Computed values

Compound & Space group & System & Method & Remark & Result & measured \\
\hline
Nb2VAlB8 & P6/mmm & - & DFT (r2SCAN) & metallic, and in good metals electrons carry most of the heat & K/μ 1.37; longitudinal acoustic velocity 9.56 km s⁻¹; sound velocity vT (shear mode) 5.82 km s⁻¹; average speed of sound 6.43 km s⁻¹; Debye temp. 930 K; κ_min 2.8 W/(m·K) & - \\
La2Au4GaSi3 & P-4m2 & - & DFT (r2SCAN) & metallic, and in good metals electrons carry most of the heat & K/μ 2.48; longitudinal acoustic velocity 4.12 km s⁻¹; sound velocity vT (shear mode) 2.11 km s⁻¹; average speed of sound 2.36 km s⁻¹; Debye temp. 260 K; κ_min 0.63 W/(m·K) & - \\
vanadium monosulfide & Cmcm & - & DFT (r2SCAN) & - & number of electrons in occupied 3d states per V atom 3.8; DOS-weighted average of E − E_VBM over occupied V 3d states -1.59 eV; number of electrons in occupied 3p states per S atom 4.8; DOS-weighted average of E − E_VBM over occupied S 3p states -4.56 eV & - \\
YPtP & P-6m2 & - & DFT (r2SCAN) & - & color coordinate L* 70; a* coordinate in CIELAB color space 4; C*ab 7 & - \\
K2LiLuSb2 & Ibam & - & r2SCAN+rVV10 & - & electric field gradient (EFG) Vzz at potassium nuclei -0.42 ×10²¹ V/m²; EFG asymmetry parameter η at the K site 0.38; magnitude of the K quadrupole coupling constant 0.618 MHz; highest K NQR frequency 0.316 MHz; electric field gradient (EFG) Vzz at lithium nuclei 0.057 ×10²¹ V/m²; EFG asymmetry parameter η at the Li site 0.75 & - \\
InGaN2(100) [Pmc21] [wurtzite (11-20)] deposited on K2Te(110) [Fm-3m] & - & - & r2SCAN+rVV10 & - & ideal work of separation (W_sep) 0.66 J/m^2; shortest interatomic distance across the interface 2.81 Å; interface dipole potential 0.87 eV & - \\
Sr2Pt & I4/mcm & - & DFT (r2SCAN) & - & ρ 6.31 g/cc; energy above the convex hull of competing phases 82 meV atom⁻¹; cohesive energy per atom 3.72 eV atom⁻¹; DOS at the Fermi level 0.38 per eV per atom & - \\
chalcopyrite In0.5Al0.5As & - & - & r2SCAN and r2SCAN+rVV10 & - & wavenumber of the highest-lying longitudinal polar phonon 376 cm⁻¹ & - \\
Zr3Ir2Cu & P4/mmm & - & DFT (r2SCAN) & - & ρ 11.31 g/cc; mean nearest-neighbor separation 2.842 Å; a 3.321 Å; lattice constant c 9.608 Å; Ir-site bond length averaged over the 14 nearest neighbours 3.032 Å & - \\
TlHClF & Ima2 & (1 0 0) surface plane & r2SCAN+rVV10 & - & surface energy γ 0.27 J/m^2 & - \\
potassium metavanadate & Pma2 & - & DFT (r2SCAN) & - & volume 16.4 Å^3/atom & KVO3 (Pbcm): volume = 15.87 Å³/atom (diffraction) \\
Nd2MgRuO6 & P21/c & - & DFT (r2SCAN) & - & VB effective density of states at room temperature 5.8e+20 cm^-3; E(VB) − E(VB−1) in the spin channel of the valence-band maximum 0.00 eV; depth of the opposite-spin valence-band top below the VBM 0.47 eV & - \\
K2SnTe5 & I4/mcm & - & r2SCAN+rVV10 & - & max. principal κL (300 K, BTE, r2SCAN) 1.17 W/(m·K) & - \\
La4Ni4Ga4H & I-42m & treated as non-magnetic & DFT (r2SCAN) & - & volume 19.9 Å^3/atom & - \\
CmVO4 & I41/amd & - & hybrid DFT (HSE06) & - & calculated direct gap Eg^dir 4.21 eV; calculated energy gap including spin-orbit interaction 3.49 eV & - \\
Ba3Fe2PdO9 & P-3m1 & at 300 K & r2SCAN+U & - & ω at 50% κph accumulation 66 cm⁻¹; ω at 90% κph accumulation 192 cm⁻¹ & - \\
RhSnTe & P21/c & - & DFT (r2SCAN) & - & calculated direct gap Eg^dir 0.47 eV; calculated energy gap including spin-orbit interaction 0.21 eV & - \\
CeSeS & Immm & - & DFT (r2SCAN) & - & Ce local moment 0.77 μ_B; S local moment -0.03 μ_B & - \\
WAl & Cmcm & - & PET-MAD-S 1.6 (machine-learned potential) & - & min. optical phonon freq. at Γ (imag. as negative) -70.14 cm⁻¹ & - \\
TiNbMoGa & P4mm & - & DFT (r2SCAN) & - & resistivity × MFP, worst axis 24.9 ×10⁻¹⁶ Ω m² & - \\
strontium magnesium molybdate & Fm-3m & - & DFT (r2SCAN) & - & electric field gradient (EFG) Vzz at strontium nuclei 0.00 ×10²¹ V/m²; electric field gradient (EFG) Vzz at magnesium nuclei 0.00 ×10²¹ V/m²; electric field gradient (EFG) Vzz at molybdenum nuclei 0.00 ×10²¹ V/m²; electric field gradient (EFG) Vzz at oxygen nuclei 0.168 ×10²¹ V/m²; EFG asymmetry parameter η at the O site 0.00; magnitude of the O quadrupole coupling constant 0.104 MHz & - \\
BaAu2AlSn & P4/nmm & - & DFT (r2SCAN) & - & NN Au–Al separation 2.57 Å; NN Au–Sn separation 2.92 Å; NN Ba–Au separation 3.54 Å & - \\
FeP3O9 & Cc & - & r2SCAN+U & - & E(VB) − E(VB−1) in the spin channel of the valence-band maximum 0.01 eV & - \\
Rb2Cd(CO3)2 & R-3m & - & DFT (r2SCAN) & - & average Bader charge of Rb 0.87 e; average Bader charge of Cd 1.48 e; average Bader charge of C 2.34 e; average Bader charge of O -1.32 e & - \\